Measured properties

## NaCaAlF6 (P321, 27 atoms per cell, diffraction)
Experimental results
cell volume V: 349.7 Å³, or 12.95 Å³ per atom

## Pt7Cu (kitagohaite, Ca7Ge type, Fm-3m, Z = 4, powder XRD)
Experimental results
cell volume V: 472.6 Å³, or 14.77 Å³ per atom

## ZnMoH8C4N2O4F4 (P3121, Z = 3, 153 K, diffraction)
Experimental results
cell volume V: 743.1 Å³, or 10.32 Å³ per atom

## KTaO3 (cubic perovskite, Pm-3m, Z = 1)
Experimental results
cell volume V: 63.43 Å³, or 12.69 Å³ per atom

## H4C5O3 (P21/c, 48 atoms per cell, 293 K, diffraction)
Experimental results
cell volume V: 495.4 Å³, or 10.32 Å³ per atom

## K2MoP2O9 (C2/c, Z = 8, 293 K, diffraction)
Experimental results
cell volume V: 1705 Å³, or 15.22 Å³ per atom

## LiAg3O2 (Ibam, Z = 4, diffraction)
Experimental results
cell volume V: 338.3 Å³, or 14.10 Å³ per atom

## PH3PbC2O3 (R-3, hexagonal axes, Z = 18, 296 K, diffraction)
Experimental results
cell volume V: 2380 Å³, or 13.22 Å³ per atom

## CaPb3 (Pm-3m, Z = 1, diffraction)
Experimental results
cell volume V: 117 Å³, or 29.25 Å³ per atom

## KCoF3 (Pm-3m, 5 atoms per cell)
Experimental results
cell volume V: 67.42 Å³, or 13.48 Å³ per atom

## NpFe2 (Fd-3m, Z = 8, diffraction)
Experimental results
cell volume V: 364.7 Å³, or 15.19 Å³ per atom

## SrMnO3 (4H hexagonal perovskite, P63/mmc, 20 atoms per cell, ceramic, 300 K, powder XRD)
Experimental results
cell volume V: 233.4 Å³, or 11.67 Å³ per atom

## H4C5N3 (P21/c, 48 atoms per cell, 288 K, diffraction)
Experimental results
cell volume V: 494.3 Å³, or 10.30 Å³ per atom

## Bi2S3 (Pnma, Z = 4, diffraction)
Experimental results
cell volume V: 507 Å³, or 25.35 Å³ per atom

## CoH12C4N2Cl4 (P212121, Z = 4, 293 K, diffraction)
Experimental results
cell volume V: 1099 Å³, or 11.95 Å³ per atom

## Ni (cubic, Fm-3m, 4 atoms per cell)
Experimental results
cell volume V: 43.8 Å³, or 10.95 Å³ per atom

## LiCoPO4 (Pnma, Z = 4, 298 K, diffraction)
Experimental results
cell volume V: 283.4 Å³, or 10.12 Å³ per atom

## CsBC4N4 (I41/a, Z = 4, 293 K, diffraction)
Experimental results
cell volume V: 817.5 Å³, or 20.44 Å³ per atom

## La3Ge3Br2 (C2/m, 32 atoms per cell, diffraction)
Experimental results
cell volume V: 869.4 Å³, or 27.17 Å³ per atom

## Yb4Si2S3O7 (I41/amd, 128 atoms per cell, diffraction)
Experimental results
cell volume V: 1775 Å³, or 13.87 Å³ per atom

## PuPt5 (P6/mmm, Z = 1, quoted from Pearson's handbooks)
Experimental results
cell volume V: 105.2 Å³, or 17.53 Å³ per atom

## PuB6 (Pm-3m, Z = 1, single crystal, X-ray diffraction)
Experimental results
cell volume V: 69.59 Å³, or 9.94 Å³ per atom

## CeZn3Cu2 (P6/mmm, Z = 1, diffraction)
Experimental results
cell volume V: 98.68 Å³, or 16.45 Å³ per atom

## ReTeS (F-43m, 48 atoms per cell, 296 K, diffraction)
Experimental results
cell volume V: 1013 Å³, or 21.11 Å³ per atom